When In₂Ga₂As₃Sb (space group P3m1) (+0.8% axial strain in the [11̄00] direction) is calculated with DFT-PBEsol, the volume is 27.0 Å³/atom.
When GeSb4Se7 (space group P-3m1) is calculated with vdW-DF-cx, the volume is 26.5 Å³/atom.
We ran r²SCAN+U+rVV10 on KMoCl₆ (space group Cm) and found that its volume is 28.1 Å³/atom.
When MoRu₂Ni (space group P4/mmm) (+1.6% axial strain in the [100] direction) is calculated with DFT-PBEsol, the volume is 13.1 Å³/atom.
When cubic Laves phase HoAl₂ is calculated with DFT-r2SCAN, the volume is 19.8 Å³/atom.
We ran r²SCAN+rVV10 on LiBaUTe₃ (space group Cmcm) and found that its volume is 33.4 Å³/atom.
When Ir₂NiCoAl₄ (space group Cmmm) is calculated with MACE-MPA-0 (machine-learned potential), the volume is 12.8 Å³/atom.
Experimentally, BeAl2O4 (Pnma) has a volume of 8.12 Å³/atom (298 K, diffraction). When chrysoberyl (beryllium aluminate) is calculated with rev-vdW-DF2, the volume is 8.3 Å³/atom.
We ran BEEF-vdW on In₂Al₂PAs₃ (space group R3m) and found that its volume is 26.0 Å³/atom.
We ran DFT-HSE06 on LaCuZnAl2 (space group I-4m2) and found that its volume is 19.8 Å³/atom.
When Hf₅Zr₄N₁₀ (space group P6₃/mmc) is calculated with DFT-r2SCAN, the volume is 12.0 Å³/atom.
When ScIn₂GaN₄ (space group C2/m) is calculated with DFT-r2SCAN, the volume is 11.6 Å³/atom.
We ran DFT-r2SCAN on V5Al2C3 (space group R-3m) and found that its volume is 11.3 Å³/atom.
When thallium(III) selenide (space group C2/c) is calculated with DFT-PBEsol, the volume is 26.5 Å³/atom.
We ran r²SCAN+rVV10 on SrLaCuSe₂S (space group Cmcm) and found that its volume is 24.8 Å³/atom.
When Ag₄BiF₁₀ (space group I4/m) is calculated with DFT-r2SCAN, the volume is 13.8 Å³/atom.